Within r²SCAN shifted to the HSE06 gap, Tl2OsF6 [P-3m1, no. 164] is found to have a long-wavelength index of refraction of 1.80, an electronic contribution to the dielectric constant of 3.23, a n(589 nm) of 1.83, a long-wavelength birefringence of 0.033, a birefringence Δn at 589 nm of 0.040 and a direct absorption edge (α = 1 μm⁻¹) of 3.69 eV.
TlPdH2F8 [P-1] was studied in r²SCAN+rVV10 shifted to the HSE06 gap, where its long-wavelength index of refraction equals 1.77, its electronic contribution to the dielectric constant equals 3.14, its n(589 nm) equals 1.86, its long-wavelength birefringence equals 0.331, its birefringence Δn at 589 nm equals 0.468 and its direct absorption edge (α = 1 μm⁻¹) equals 2.86 eV.
Ca2SeF2 [I4/mmm] was studied in r²SCAN shifted to the HSE06 gap, where its long-wavelength index of refraction equals 1.99, its electronic contribution to the dielectric constant equals 3.97, its n(589 nm) equals 2.06, its long-wavelength birefringence equals 0.137, its birefringence Δn at 589 nm equals 0.171 and its Abbe value equals 20.
AuNpO5 [C2/m, no. 12] was studied in r²SCAN shifted to the HSE06 gap, where its long-wavelength index of refraction equals 2.62, its electronic contribution to the dielectric constant equals 6.87, its n(589 nm) equals 2.93, its long-wavelength birefringence equals 0.625, its birefringence Δn at 589 nm equals 0.803 and its direct absorption edge (α = 1 μm⁻¹) equals 2.58 eV.
Within r²SCAN+rVV10 shifted to the HSE06 gap, Y2Se3 [P21/m] is found to have a long-wavelength index of refraction of 2.49, an electronic contribution to the dielectric constant of 6.19, a n(589 nm) of 2.70, a long-wavelength birefringence of 0.116, a birefringence Δn at 589 nm of 0.160 and a direct absorption edge (α = 1 μm⁻¹) of 2.75 eV.
CuScOSe [P4/nmm] was studied in r²SCAN shifted to the HSE06 gap, where its long-wavelength index of refraction equals 2.83, its electronic contribution to the dielectric constant equals 7.99, its n(589 nm) equals 3.15, its long-wavelength birefringence equals 0.045, its birefringence Δn at 589 nm equals 0.105 and its direct absorption edge (α = 1 μm⁻¹) equals 2.45 eV.
Within r²SCAN shifted to the HSE06 gap, Ho2OSeF2 [P63/m] is found to have a long-wavelength index of refraction of 2.12, an electronic contribution to the dielectric constant of 4.49, a n(589 nm) of 2.18, a long-wavelength birefringence of 0.106, a birefringence Δn at 589 nm of 0.128 and an Abbe value of 24.
Bi6TiV2O16 [C2, no. 5] was studied in r²SCAN shifted to the HSE06 gap, where its long-wavelength index of refraction equals 2.29, its electronic contribution to the dielectric constant equals 5.23, its n(589 nm) equals 2.37, its long-wavelength birefringence equals 0.073, its birefringence Δn at 589 nm equals 0.082 and its Abbe value equals 20.
Within r²SCAN+rVV10 shifted to the HSE06 gap, C13H13NO5 [Pc, no. 7] is found to have a long-wavelength index of refraction of 1.77, an electronic contribution to the dielectric constant of 3.12, a n(589 nm) of 1.83, a long-wavelength birefringence of 0.343, a birefringence Δn at 589 nm of 0.405 and an Abbe value of 15.
BeS [R3m, no. 160] was studied in r²SCAN shifted to the HSE06 gap, where its long-wavelength index of refraction equals 2.22, its electronic contribution to the dielectric constant equals 4.93, its n(589 nm) equals 2.28, its long-wavelength birefringence equals 0.003, its birefringence Δn at 589 nm equals 0.003 and its Abbe value equals 33.
Within r²SCAN+rVV10 shifted to the HSE06 gap, KPdScCl6 [P312, no. 149] is found to have a long-wavelength index of refraction of 1.81, an electronic contribution to the dielectric constant of 3.28, a n(589 nm) of 1.87, a long-wavelength birefringence of 0.049, a birefringence Δn at 589 nm of 0.061 and a direct absorption edge (α = 1 μm⁻¹) of 2.81 eV.
Within r²SCAN shifted to the HSE06 gap, Ag3Mg2P5O16 [P2/c, no. 13] is found to have a long-wavelength index of refraction of 1.63, an electronic contribution to the dielectric constant of 2.66, a n(589 nm) of 1.64, a long-wavelength birefringence of 0.024, a birefringence Δn at 589 nm of 0.025 and an Abbe value of 67.
C28H46Li2N4 [P-1, no. 2] was studied in r²SCAN+rVV10 shifted to the HSE06 gap, where its long-wavelength index of refraction equals 1.80, its electronic contribution to the dielectric constant equals 3.25, its n(589 nm) equals 2.08, its long-wavelength birefringence equals 0.323, its birefringence Δn at 589 nm equals 1.020 and its direct absorption edge (α = 1 μm⁻¹) equals 1.22 eV.
SnSe [Cmcm, no. 63] was studied in r²SCAN+rVV10 shifted to the HSE06 gap, where its long-wavelength index of refraction equals 3.16, its electronic contribution to the dielectric constant equals 9.96, its n(589 nm) equals 4.22, its long-wavelength birefringence equals 1.075, its birefringence Δn at 589 nm equals 2.761 and its direct absorption edge (α = 1 μm⁻¹) equals 1.62 eV. As measured, SnSe (Pnma) has a refractive index of 3.8 (at 589 nm) and an electronic permittivity of 16 (single crystal, along c, 295 K, far-infrared reflectance).
Ba2SbAt [R-3m, no. 166] was studied in r²SCAN+rVV10 shifted to the HSE06 gap, where its long-wavelength index of refraction equals 2.52, its electronic contribution to the dielectric constant equals 6.37, its n(589 nm) equals 2.99, its long-wavelength birefringence equals 0.028, its birefringence Δn at 589 nm equals 0.089 and its direct absorption edge (α = 1 μm⁻¹) equals 1.67 eV.
Within r²SCAN+rVV10 shifted to the HSE06 gap, AgGaTe3 [C2/c, no. 15] is found to have a long-wavelength index of refraction of 5.50, an electronic contribution to the dielectric constant of 30.2, a n(589 nm) of 2.88, a long-wavelength birefringence of 3.484, a birefringence Δn at 589 nm of 1.647 and a direct absorption edge (α = 1 μm⁻¹) of 0.48 eV.
Within r²SCAN shifted to the HSE06 gap, Sr7NbSi2N9 [P21/m, no. 11] is found to have a long-wavelength index of refraction of 2.26, an electronic contribution to the dielectric constant of 5.12, a n(589 nm) of 2.39, a long-wavelength birefringence of 0.074, a birefringence Δn at 589 nm of 0.129 and a direct absorption edge (α = 1 μm⁻¹) of 2.73 eV.
Within r²SCAN shifted to the HSE06 gap, TeSe2O6 [P21/c] is found to have a long-wavelength index of refraction of 2.15, an electronic contribution to the dielectric constant of 4.63, a n(589 nm) of 2.29, a long-wavelength birefringence of 0.170, a birefringence Δn at 589 nm of 0.204 and an Abbe value of 9.8.
Within r²SCAN+U shifted to the HSE06 gap, V3Mo(PO4)6 [P1, no. 1] is found to have a long-wavelength index of refraction of 2.39, an electronic contribution to the dielectric constant of 5.72, a n(589 nm) of 2.59, a long-wavelength birefringence of 0.098, a birefringence Δn at 589 nm of 0.196 and a direct absorption edge (α = 1 μm⁻¹) of 0.80 eV.
NiCl2·2H2O [C2/m, no. 12] was studied in r²SCAN+U+rVV10 shifted to the HSE06 gap, where its long-wavelength index of refraction equals 1.71, its electronic contribution to the dielectric constant equals 2.93, its n(589 nm) equals 1.74, its long-wavelength birefringence equals 0.105, its birefringence Δn at 589 nm equals 0.115 and its Abbe value equals 42. As measured, NiCl2·2H2O (C2/m) has a refractive index of 1.783 (single crystal, at 589 nm, greatest principal value, 293 K, immersion).
RuHBrCl6 [C2, no. 5] was studied in r²SCAN+rVV10 shifted to the HSE06 gap, where its long-wavelength index of refraction equals 2.24, its electronic contribution to the dielectric constant equals 5.02, its n(589 nm) equals 2.09, its long-wavelength birefringence equals 0.618, its birefringence Δn at 589 nm equals 0.396 and its direct absorption edge (α = 1 μm⁻¹) equals 1.62 eV.
Within r²SCAN+U shifted to the HSE06 gap, Cs2MgVF6 [Fm-3m] is found to have a long-wavelength index of refraction of 1.57, an electronic contribution to the dielectric constant of 2.45, a n(589 nm) of 1.58, an Abbe value of 88, a direct absorption edge (α = 1 μm⁻¹) of 7.30 eV and a computed absorption onset relative to the band gap of 2.39 eV.
MgCrF6 [P312, no. 149] was studied in r²SCAN+U shifted to the HSE06 gap, where its long-wavelength index of refraction equals 1.61, its electronic contribution to the dielectric constant equals 2.61, its n(589 nm) equals 1.64, its long-wavelength birefringence equals 0.015, its birefringence Δn at 589 nm equals 0.012 and its Abbe value equals 25.
Within r²SCAN+U+rVV10 shifted to the HSE06 gap, CoPO3F·3H2O [P-1] is found to have a long-wavelength index of refraction of 1.55, an electronic contribution to the dielectric constant of 2.42, a n(589 nm) of 1.57, a long-wavelength birefringence of 0.036, a birefringence Δn at 589 nm of 0.038 and an Abbe value of 75.
Within r²SCAN shifted to the HSE06 gap, argyrodite-type Ag7AsS6 is found to have a long-wavelength index of refraction of 2.69, an electronic contribution to the dielectric constant of 7.23, a n(589 nm) of 2.99, a direct absorption edge (α = 1 μm⁻¹) of 1.52 eV, a computed absorption onset relative to the band gap of 0.02 eV and a direct absorption edge (α = 10 μm⁻¹) of 2.62 eV.
Within r²SCAN+U shifted to the HSE06 gap, CrNpF6 [R-3, no. 148] is found to have a long-wavelength index of refraction of 1.69, an electronic contribution to the dielectric constant of 2.85, a n(589 nm) of 1.85, a long-wavelength birefringence of 0.075, a birefringence Δn at 589 nm of 0.114 and a direct absorption edge (α = 1 μm⁻¹) of 2.53 eV.
Within r²SCAN shifted to the HSE06 gap, NaCaBe2(BO3)2F [Cc, no. 9] is found to have a long-wavelength index of refraction of 1.58, an electronic contribution to the dielectric constant of 2.50, a n(589 nm) of 1.59, a long-wavelength birefringence of 0.043, a birefringence Δn at 589 nm of 0.045 and an Abbe value of 79.
BaPbOsO6 [P312] was studied in r²SCAN shifted to the HSE06 gap, where its long-wavelength index of refraction equals 3.48, its electronic contribution to the dielectric constant equals 12.1, its long-wavelength birefringence equals 1.655, its birefringence Δn at 589 nm equals 2.392, its direct absorption edge (α = 1 μm⁻¹) equals 1.36 eV and its computed absorption onset relative to the band gap equals 0.18 eV.
KHIBr [Pm] was studied in r²SCAN shifted to the HSE06 gap + SOC, where its long-wavelength index of refraction equals 1.70, its electronic contribution to the dielectric constant equals 2.88, its n(589 nm) equals 1.74, its long-wavelength birefringence equals 0.295, its birefringence Δn at 589 nm equals 0.341 and its Abbe value equals 23.
CuZnF4 [Cmmm, no. 65] was studied in r²SCAN shifted to the HSE06 gap, where its long-wavelength index of refraction equals 1.53, its electronic contribution to the dielectric constant equals 2.35, its n(589 nm) equals 1.55, its long-wavelength birefringence equals 0.042, its birefringence Δn at 589 nm equals 0.046 and its Abbe value equals 55.
Within r²SCAN+rVV10 shifted to the HSE06 gap, C40H26Br2 [C2, no. 5] is found to have a long-wavelength index of refraction of 1.91, an electronic contribution to the dielectric constant of 3.65, a n(589 nm) of 2.03, a long-wavelength birefringence of 0.336, a birefringence Δn at 589 nm of 0.472 and an Abbe value of 8.1.
GaRuF6 [R-3, no. 148] was studied in r²SCAN shifted to the HSE06 gap, where its long-wavelength index of refraction equals 1.62, its electronic contribution to the dielectric constant equals 2.63, its n(589 nm) equals 1.64, its long-wavelength birefringence equals 0.003, its birefringence Δn at 589 nm equals 0.006 and its Abbe value equals 33.